Computed values

LuSnSbO6 (P312) by DFT (r2SCAN) -> conduction-band density-of-states effective mass 0.35 m_0, electron effective density of states (Nc) at room temperature 5.2e+18 per cm³, energy separation to the next conduction band 3.26 eV, m_h 5.0 m_0, m*_DOS,h 18 m_0, effective valence band density of states (300 K) 1.9e+21 per cm³
SrNb15N20 (Cm) by DFT (r2SCAN) -> average volume per atom 11.7 Å^3/atom
CsSb2F7 (C2/c) by DFT (r2SCAN) -> C44 7.1 GPa, C55 11.1 GPa, C66 10.6 GPa, C15 -2.7 GPa, C25 -2.7 GPa, C35 -2.4 GPa
AuRhS2 (C2/c), for T = 300 K by DFT (r2SCAN) -> κ_L ∥ a (within one 100 nm grain) 4.9 W/mK, κ_L along b in a single 100 nm grain 8.6 W/mK, intragrain lattice thermal conductivity along c for a grain size of 100 nm 8.2 W/mK
La3Zn3Ge (Imm2) by DFT (r2SCAN) -> Fermi-level DOS projected onto La 5d orbitals (per eV per La atom) 1.23, Fermi-level DOS projected onto La 4f orbitals (per eV per La atom) 0.096, Fermi-level DOS projected onto Zn 3d orbitals (per eV per Zn atom) 0.013, Fermi-level DOS projected onto Ge 4s orbitals (per eV per Ge atom) 0.019, Fermi-level DOS projected onto Ge 4p orbitals (per eV per Ge atom) 0.21
FePt5Cu4 (P4/mmm) by DFT (r2SCAN) -> ħω_p 5.84 eV, rms Fermi velocity ⟨v_F²⟩^(1/2) 5.62 ×10⁵ m/s, ρλ 8.84 ×10⁻¹⁶ Ω m², lowest free-carrier plasma energy 2.38 eV, ω_p,max 6.95 eV, resistivity × MFP along the best axis 6.20 ×10⁻¹⁶ Ω m²
CoTe2I (P-1) by r2SCAN+rVV10 -> bare conduction-electron plasma energy E_p 2.83 eV, smallest eigenvalue of the unscreened plasma frequency tensor 1.31 eV, energy of the lowest plasmon mode 18.72 eV, total solar absorptance of an opaque surface 52 %, visible light transmission (VLT) through a 10 nm film 29 %, energy width ΔE of the hyperbolic window 0.00 eV
Hf6ZnC4 (Cmcm) by DFT (r2SCAN) -> Fermi-level DOS projected onto Hf 5d orbitals (per eV per Hf atom) 0.41, Fermi-level DOS projected onto Zn 3d orbitals (per eV per Zn atom) 0.026, Fermi-level DOS projected onto C 2p orbitals (per eV per C atom) 0.085
VNi3 (P63/mmc) by RPA@r2SCAN -> ΔE_f -0.21 eV per atom
paramontroseite VO2, +2% [001] uniaxial strain by DFT-LDA -> density of states within about 0.4 eV of the Fermi energy 0.607 states/eV per atom, spin polarisation of the electronic states near the Fermi level 65.86 %, largest on-site spin moment 0.980 μ_B
Fe14CoRu (Cmmm) by DFT (r2SCAN) -> μ_0M 2.47 T, spin polarization at the Fermi level -53 %
C12H12Ho2N2O16 (P-1) by r2SCAN+rVV10 -> average volume per atom 9.7 Å^3/atom [lab value: volume = 10.04 Å³/atom (298 K, diffraction)]
Sr3CuGa2 (C2/c) by DFT (r2SCAN) -> magnetic moment 0.00 μB/atom
P6/mmm NbAu2(11-20) on P4mm PbTiO3(100) by r2SCAN+rVV10 -> minimum distance across the interface d_min 2.00 angstrom, interfacial dipole 1.47 eV
Sc2Pd3In2 (R-3m) by DFT (r2SCAN) -> real part of the dielectric constant at a wavelength of 633 nm -3.0, optical dielectric constant (imaginary part, 633 nm) 19
SnPbMg2Se2Te2 (P3m1), (2+2) SL by AM05 (remark: doubtful: it includes the strain energy of another functional's geometry) -> ΔE_f -0.64 eV per atom